Computed values

PBEsol predicts that the tetragonal Ag2 Be1 S4 Sn1(100) surface (I-4, #82) (film thickness 5.6 Å) has a calculated energy band gap of 1.82 eV.

r²SCAN predicts that pyrite cobalt disulfide has a net magnetization of 0.33 Bohr magnetons per atom. In experiments on it, the saturation moment per atom is 0.31 μB.

HSE06 predicts that M'-LuTaO4 (P2/c) has a high-frequency dielectric constant ε<sub>∞</sub> of 4.15, a refractive index of 2.04, a birefringence of 0.074, a R (below E<sub>g</sub>) of 0.117 and an optical polarizability of 8.73 Å³ per formula unit. As measured, LuTaO4 (P2/c) has an electronic permittivity of 4.18 (M'-type fergusonite, P2/a, ceramic, 300 K, infrared reflectivity fit).

r²SCAN gives TiNb3C2P2 (P3m1) a density of states N(E) averaged over approximately E<sub>F</sub> ± 0.2 eV of 0.274 states/eV per atom.

r2SCAN+U predicts that rhombohedral Cs2 F12 Li1 Ti3 (R-3m, #166) has a net magnetization of 0.17 Bohr magnetons per atom.

r2SCAN+rVV10 predicts that orthorhombic Ba2 I2 O1 (Ibam, #72) has a barium electric field gradient (V<sub>zz</sub>) of 16.9 ×10²¹ V/m², a (V<sub>xx</sub> − V<sub>yy</sub>)/V<sub>zz</sub> at the Ba site of 0.39, a magnitude of C<sub>Q</sub>(Ba) of 96.7 MHz, a highest Ba NQR frequency of 49.5 MHz, an oxygen electric field gradient (V<sub>zz</sub>) of -0.55 ×10²¹ V/m² and a (V<sub>xx</sub> − V<sub>yy</sub>)/V<sub>zz</sub> at the O site of 0.17.

PBEsol gives monoclinic S1 Te3 Zn4 (Cm, #8) an electron band mass of 0.11 m_0.

r²SCAN gives Mn4SbAs3 (P-6m2) a Fermi-level density of states g(E<sub>F</sub>) in the presence of SOC of 0.46 per eV per atom.